Compound  Symmetry  Case  Method  Remark  Calculated band gap [eV]  experimental value
Mn2FeAs2  Ibam, no. 72  -  HSE06 hybrid DFT  -  0.0  -
Tl3Pm2AcTe6  C2/m, no. 12  -  r²SCAN+rVV10  4f levels left out  1.0  -
HfZr4  Immm  -  HSE06 hybrid DFT  -  0.0  -
IrCoCu2Al6  P-3m1  P-3m1 order with 0% unlike pairs  r²SCAN-L  -  0.0  -
LiRuO3  Pnma, no. 62  -  BEEF-vdW  -  0.0  -
ScPbO2Cl  I4mm, no. 107  -  MVS  -  3.5  -
N-Nb2O5  -  (001) biaxial strain, ε = -1%  HISS  -  3.9  unstrained Nb2O5 (phase not stated): band gap = 3.48 eV
CaAl2ThO6  Pmma, no. 51  -  HSE06 hybrid DFT  -  6.0  -
GeVSe4  P2/m, no. 10  -  HSE06 hybrid DFT  -  0.0  -
mazorite (Ba3(PO4)2)  -  -  HSE06 hybrid DFT  -  7.0  -
As2O5  P41212  -  r²SCAN+rVV10  -  2.5  -
In2Au4BiSb  Amm2, no. 38  SL with (m, n) = (1, 1)  r²SCAN+D4  -  0.0  -
Ga3AlAs4  P3m1  -  GLLB-SC  -  1.2  Ga0.75Al0.25As (alloy, F-43m): band gap = 1.81 eV (film, 300 K, direct, reflectivity)
beta′-MoO3  P21/c  -  HSE06 hybrid DFT  -  2.8  MoO3 (orthorhombic alpha-MoO3, Pnma): band gap = 3.2 eV
C6H10CoO6  C2/c, no. 15  -  r²SCAN+U+rVV10  -  2.7  -
Zn7PtTa16O48  C2/m  -  r²SCANh  -  2.4  -
RbLi2InBr6  R-3, no. 148  -  DD-r²SCANH  -  5.9  -
Rb6MgBr8  Fm-3m, no. 225  -  HSE06 hybrid DFT  -  5.2  -
Tl3YPu2Te6  C2/m, no. 12  -  HSE06 hybrid DFT  -  1.3  -
Sr2AcReO6  P-1, no. 2  -  HSE06 hybrid DFT  -  1.2  -
TiHg  -  (101) slab, thickness ~14 Å, Ag replacing the outermost Hg atoms  HSE06 hybrid DFT  -  0.0  -
Cu3Au-type VPt3  -  (001) biaxial strain, ε = +2%  PBEsol+DMFT  -  0.0  -
AcScO2Se  P4mm, no. 99  -  HSE06 hybrid DFT  -  3.7  -
Rb2AuBr  Fm-3m, no. 225  same cell size and shape as Cs2AuBr  HSE06 hybrid DFT  -  3.7  -